DFT results

PBEsol+D3 run on BiCs2Mg2P (space group P4mm) finished: theoretical lowest direct bandgap = 0.754 eV
HLE16 run on HfPbS3 (space group Pm-3m) finished: theoretical lowest direct bandgap = 1.818 eV
hybrid DFT (HSE06) run on AuRbS (space group Cmcm), fixed KAuS cell (remark: doubtful: it relaxed to a cell whose proportions differ from the given one's by over 8%) finished: theoretical lowest direct bandgap = 3.249 eV
PBEsol0 run on Cd2HgS2Te (space group I-4m2) finished: theoretical lowest direct bandgap = 1.515 eV
HSE06+D3(BJ) run on HS2Ta (space group R3m) finished: theoretical lowest direct bandgap = 2.860 eV
GW (G₀W₀@r2SCAN) run on Hf3S5Se (space group R3) finished: theoretical lowest direct bandgap = 2.606 eV; vs experimental value: Hf3S5Se (alloy, P-3m1): band gap 1.73 eV (300 K, optical absorption edge)
DFT-PBEsol run on NbO6SnTa (space group Cm), +1% equibiaxial strain in (001), other strain components zero finished: theoretical lowest direct bandgap = 2.332 eV
GW (G₀W₀@PBE) run on magnesium nitride chloride (space group P6_3/mmc) finished: theoretical lowest direct bandgap = 3.812 eV
r2SCAN+rVV10 run on cubic tin(IV) oxide (space group Pa-3), +1.5% [110]/[001] shear strain finished: theoretical lowest direct bandgap = 1.752 eV; vs experimental value: unstrained SnO2 (rutile, P42/mnm): band gap 3.5 eV
HSEsol run on zinc-blende SiGe (space group F-43m) finished: theoretical lowest direct bandgap = 2.569 eV
DD-r2SCANH run on C3H5NTe2 (space group P-1), on the lattice of C3H5NSe2 finished: theoretical lowest direct bandgap = 2.741 eV
HISS run on Al2AsO8Ta (space group Cmmm) finished: theoretical lowest direct bandgap = 4.100 eV, directional harmonic mean hole mass ⟨1/mh*⟩⁻¹ = 1.496 m_0, Hill shear modulus = 155.8 GPa, isotropic Young's modulus in the Voigt–Reuss–Hill (VRH) scheme = 389.1 GPa, Poisson's ratio νH in the Hill approximation = 0.248, isotropic aggregate VP = 8.517 km/s
HISS run on In4NP3 (space group Cm) finished: theoretical lowest direct bandgap = 0.385 eV
optB88-vdW run on gallium orthoniobate (space group F-43m) finished: theoretical lowest direct bandgap = 5.090 eV
LAK run on AgBMg2O4 (space group I-42m) finished: theoretical lowest direct bandgap = 3.232 eV
PBEsol+D3(BJ) run on Mg2S3Sr (space group P-3m1) finished: theoretical lowest direct bandgap = 2.968 eV